KEu(SeO4)2 (P-1) was studied in DFT-r2SCAN, where its valence band effective density of states N_v at 300 K equals 9.4e+20 cm^-3, its spacing between the uppermost valence band and the next one of like spin equals 0.00 eV and its magnitude of the VBM offset between spin channels equals 0.09 eV.
Y6As2PS3 (C2/m) was studied in DFT-r2SCAN, where its atomic volume equals 22.7 Å^3/atom.
As measured, AsP (alloy, Cmce) has a band gap of 0.23 eV (FTIR absorption). AsP (P2/m, monoclinic) was studied in HSE06+D3(BJ), where its computed energy gap equals 0.00 eV.
Sr3Fe2TeO9 (P-3m1, trigonal) was studied in r2SCAN+U, where its size of the spin moment per iron atom with spin-orbit interaction included equals 3.83 μB.
Within DFT-HSE06, the (10-2) surface of parawollastonite (CaSiO3) (P21/c) (ending in O (out of Ca2O) over 2 Ca (out of Ca2O) and O, from the bulk band edges) is found to have a surface electron affinity (EA) of 0.13 eV.
Within DFT-r2SCAN, a Ta5Nb2(11-20) slab (P6/mmm, hexagonal) is found to have an electron work function of 3.64 eV.
Within DFT-r2SCAN, LaNiSn (P-62m, hexagonal) is found to have an ε″ (interband, 3 eV) of 17 and an ε″ (interband, 5 eV) of 7.7.
NpGeI6 (C2/m, monoclinic) was studied in r2SCAN+rVV10, where its E_form equals -0.78 eV atom⁻¹.